DFT results

[r²SCAN] HgPb₄F₁₀ (No. 166): effective mass of conduction electrons within the a–b plane = 1.0 m_0
[optB88-vdW] ordered MgAuAl₀.₅Ga₀.₅ (No. 115): average volume per atom = 20.2 Å^3/atom
[r2SCAN+rVV10] ordered In₀.₅Ga₀.₅Br (No. 11): valence-band density-of-states effective mass = 0.59 m_0, effective DOS N_v (T = 300 K) = 1.1e+19 per cm³, energy separation between the two highest valence bands = 0.99 eV
[r²SCAN] amorphous Hf93La7 oxide (remark: a learned potential made the glass): static relative permittivity ε_r = 19.764
[r²SCAN] AlZnFe₁₄ (No. 123): principal EFG component V_zz at the Zn site = 0.47 ×10²¹ V/m², asymmetry parameter of the electric field gradient at Zn = 0.00, absolute value of the nuclear quadrupole coupling constant of zinc = 1.39 MHz, highest Zn NQR frequency = 0.416 MHz, principal EFG component V_zz at the Al site = 0.20 ×10²¹ V/m², asymmetry parameter of the electric field gradient at Al = 0.00
[r²SCAN] Sn₃La₇ (No. 12): average QTAIM atomic volume of La = 28.7 Å^3, average QTAIM atomic volume of Sn = 41.1 Å^3
[PBEsol] Ta₂AgLiO₆ (No. 146): lowest q = 0 optical phonon frequency ν_opt (minus sign if imaginary) = 65.36 1/cm, average electronic part of the relative permittivity = 5.875, static refractive index n(0) averaged over directions = 2.424, extraordinary minus ordinary refractive index = -0.013
[r²SCAN] InMnAg₂S₄ (No. 82): absolute value of the nuclear quadrupole coupling constant of indium = 18.1 MHz, highest In NQR frequency = 3.01 MHz, principal EFG component V_zz at the S site = 4.98 ×10²¹ V/m², asymmetry parameter of the electric field gradient at S = 0.05, absolute value of the nuclear quadrupole coupling constant of sulfur = 8.35 MHz, highest S NQR frequency = 4.18 MHz
[PBEsol] PdCoTi₄ (No. 123): magnetization M = 0.07 μ_B/atom
[r²SCAN] ordered NaIn₀.₅Ga₀.₅F₃ (No. 146): absolute value of the nuclear quadrupole coupling constant of gallium = 3.58 MHz, highest Ga NQR frequency = 1.79 MHz
[r2SCAN+U] NiLaO₃ (No. 127): d ln M/d ln V = 1.36, bulk modulus of elasticity = 178 GPa; vs experiment: NiLaO3 (R-3c): bulk modulus = 188 GPa (powder, room-temperature measurement)
[PET-OMat-S (machine-learned potential)] ordered Cd₀.₄Hg₀.₄Zn₀.₂S (No. 160): lowest q = 0 optical phonon frequency ν_opt (minus sign if imaginary) = 22.58 1/cm, orientation-averaged phonon thermal conductivity at 300 K = 1.577 W/(m K), phonon thermal conductivity κ_ph in the plane normal to c at 300 K = 1.858 W/(m K), c-axis κ_lat at 300 K = 1.016 W/(m K), directionally averaged lattice thermal conductivity at 300 K without isotope scattering = 1.596 W/(m K)
[r2SCAN+rVV10] film of C(0001) [P6₃/mmc] on SrN₂O₆(111) [Pa-3] (remark: this method failed a lab check: work of separation): separation work = 0.173 J/m^2
[LDA] TaNbWAl (P4mm), 1 + 1 superlattice: density of states within about 0.4 eV of the Fermi energy = 0.668 states/eV per atom
[r2SCAN+rVV10 with HSE06 band edges] P63mc ZnO(10-10) on Imma Zn2SnO4(101) [spinel (111)]: valence band offset ΔE_v (positive if lower in Zn₂SnO₄) = 0.77 eV, conduction band offset ΔE_c (positive if lower in Zn₂SnO₄) = 0.47 eV
[HISS] SnBr2 (C2/m): computed band gap E_g = 2.73 eV; vs experiment: SnBr2 (Pnma): band gap = 3.4 eV (powder, 300 K, diffuse reflectance)
[an index that was given by hand] ordered GeTe₀.₇₅S₀.₂₅ (No. 160), gap: HSE06, wavelength: 1310, height: 262 (remark: with an index that was given by hand): minimum pitch between two waveguides at 1310 nm = 434 nm, maximum refractive index over all polarization directions at a wavelength of 1310 nm = 5.85
[PBEsol+SOC] L10 NiFe(110) surface (No. 123), 3.5 Å film: computed band gap E_g = 0.00 eV
[r²SCAN] monocalcium gallate(001) surface (No. 14), top layer 2 O, then O, O, CaGa, CaGa, Ga, Ga, O, O, 2 O, 2 O, O, O, Ga, Ga, CaGa and Ga, from the bulk band edges: conduction band minimum below the vacuum level = 3.42 eV
[HSE06] Mg7P3 (P63mc): formation energy = -0.39 eV atom⁻¹
[r²SCAN] TaPd2Zn (P4/mmm): principal EFG component V_zz at the Ta site = -1.28 ×10²¹ V/m², asymmetry parameter of the electric field gradient at Ta = 0.00, absolute value of the nuclear quadrupole coupling constant of tantalum = 98.1 MHz, highest Ta NQR frequency = 21.0 MHz, principal EFG component V_zz at the Pd site = 0.21 ×10²¹ V/m², asymmetry parameter of the electric field gradient at Pd = 0.00
[r²SCAN] Ti3Sn (Cmcm): average volume per atom = 17.8 Å^3/atom
[r2SCAN+rVV10] a-Si–Ca–O–N (27.2 at.% Si, 16 at.% Ca, 29.5 at.% O and 27.3 at.% N) (remark: a learned potential made the glass; this method failed its lab check; its conductivities tend to be low): k_AF (T = 300 K) = 0.926 W/(m K), α(300 K) = 0.451 mm²/s
[r²SCAN] CrFe4Pd15 (P4/mmm): magnetization = 0.58 T, spin polarisation at the Fermi level = -56 %